DFT results

crystal, space group, case, functional, cell volume per atom [Å^3/atom], measured
Ca2Cu3Ga5, P-4m2, -, r2SCAN meta-GGA, 18.2, -
H₅PCl₂, Imm2, -, rev-vdW-DF2, 18.3, -
SnZnGe₂O₆, R3, "ordered, space group R3, 29% unlike pairs", r2SCAN meta-GGA, 11.0, -
Ba₂RhIrIn₄, Amm2, -, r2SCAN meta-GGA, 26.3, -
CaZrAs, I4/mmm, -, r2SCAN meta-GGA, 23.2, -
Pb₃Ho₂Sn₃S₁₂, Pmc2₁, -, r2SCAN meta-GGA, 23.1, -
Zr₂Ge₃, Pmmn, -, r2SCAN meta-GGA, 18.5, -
Rb₂Mo(IO₃)₆, R-3, -, r2SCAN meta-GGA, 16.3, volume 15.86 Å³/atom (diffraction)
Hf3Cu4Ge4, Immm, -, r2SCAN meta-GGA, 15.4, -
Nb₂Rh₂B₃, Cm, -, r2SCAN meta-GGA, 11.3, -
Ta2Cu, P21/m, -, HSE06 hybrid DFT, 16.1, -
chalcopyrite cadmium silicon arsenide, I-42d, -, r2SCAN+D4, 23.7, -